First-principles data

[DFT-r2SCAN] tetragonal magnesium hydride: volume = 10.0 Å³/atom; vs expt.: volume 10.27 Å³/atom (diffraction)
[r2SCAN+U+rVV10] MoS2Br12 (C2/m): volume = 36.0 Å³/atom
[r2SCAN+U] Ti2CrKO6 (C2/m): volume = 12.5 Å³/atom
[DFT-r2SCAN] MnCu4S4 (I-42m): volume = 16.8 Å³/atom
[DFT-r2SCAN] Ca3AsN (Im-3): volume = 21.3 Å³/atom; vs expt.: Ca3AsN (Pnma): volume 21.45 Å³/atom (diffraction)
[DFT-r2SCAN] CdAsP (I2_12_12_1): volume = 23.9 Å³/atom
[DFT-r2SCAN] Ca2YN2 (P-3m1): volume = 19.9 Å³/atom
[MACE-MPA-0 (machine-learned potential)] Pt2Al3 (P-3m1), at 10 GPa: volume = 15.3 Å³/atom
[DFT-PBE] cubic lanthanum dihydride, -1% (001) biaxial strain: volume = 15.0 Å³/atom; vs expt.: unstrained LaH2 (Fm-3m): volume 15.09 Å³/atom (diffraction)
[r2SCAN+U+rVV10] Cr2GeO6 (P21): volume = 9.4 Å³/atom
[DFT-r2SCAN] RbAg3Nb4O12 (C2/m): volume = 15.0 Å³/atom
[rev-vdW-DF2] BiLiOI2 (P4/nmm): volume = 26.3 Å³/atom
[DFT-r2SCAN] Ge3Si (P3m1), -4.5% (0001) biaxial strain: volume = 20.4 Å³/atom
[DFT-r2SCAN] Ir3InS5 (Pmn2_1): volume = 17.1 Å³/atom
[DFT-r2SCAN] Ti2ThN4 (I-42d): volume = 12.9 Å³/atom
[DFT-HSE06] Cs16Lu5Al11O32 (P1): volume = 18.7 Å³/atom
[DFT-PBE] AlBeRhLi (F-43m): volume = 12.2 Å³/atom
[r2SCAN+D4] Au2LiPS4 (I222): volume = 20.8 Å³/atom
[DFT-r2SCAN] NiCo2P6 (P2_1/c): volume = 13.2 Å³/atom
[DFT-r2SCAN] iron cobaltite (Co2FeO4) (R-3m): volume = 9.9 Å³/atom
[DFT-PBEsol] rutile magnesium fluoride: volume = 11.0 Å³/atom; vs expt.: volume 10.73 Å³/atom (diffraction)
[DFT-PBE] YCu (Pm-3m): volume = 21.1 Å³/atom
[MACE-MPA-0 (machine-learned potential)] CoCuAl2 (Fm-3m): volume = 12.1 Å³/atom
[DFT-HSE06] PdCd6O8 (Fm-3m): volume = 13.4 Å³/atom
[DFT-r2SCAN] chalcopyrite Ga2AsP: volume = 21.4 Å³/atom
[optB88-vdW] vacancy-ordered double perovskite cesium hexachlorostannate (Fm-3m): volume = 30.9 Å³/atom; vs expt.: volume 30.78 Å³/atom (diffraction)
[LAK] Mg3Li5 (Cmmm): volume = 20.2 Å³/atom
[r2SCAN+rVV10] ZnSb2 (C222_1): volume = 32.3 Å³/atom
[r2SCAN+rVV10] ScAl(OH)6 (R3): volume = 7.6 Å³/atom
[PET-OMAD-S (machine-learned potential)] 6H-silicon carbide (P6_3mc), [0001] axis strained uniaxially by -0.8%: volume = 10.3 Å³/atom; vs expt.: unstrained SiC (6-layer polytype, P63mc): volume 10.36 Å³/atom (diffraction)
[HSEsol] BeAgP (P4/nmm): volume = 14.7 Å³/atom
[DFT-r2SCAN] Li6PdSi2 (P3m1): volume = 13.8 Å³/atom